1. AgAlS2 (P-4m2): r2SCAN average volume per atom 21.2 Å3/atom [measured: AgAlS2 (P3m1): volume 18.14 Å³/atom (diffraction)]
2. Li2NPZn2 (P-4m2): PET-OMAD-S (machine-learned potential) average volume per atom 12.3 Å3/atom
3. BaK4O9Si3 (Ama2): r2SCAN average volume per atom 15.9 Å3/atom
4. alpha-zirconium nitride iodide (Pmmn): HSE06+D3 average volume per atom 23.1 Å3/atom
5. B2Be2O5 (Ima2): r2SCAN average volume per atom 8.5 Å3/atom
6. CeGeKSe4 (P21): r2SCAN average volume per atom 30.2 Å3/atom
7. LiAg2SbS3 (Cc): r²SCAN+rVV10 average volume per atom 21.3 Å3/atom
8. Na3Se4V (I-43m): PBEsol average volume per atom 23.9 Å3/atom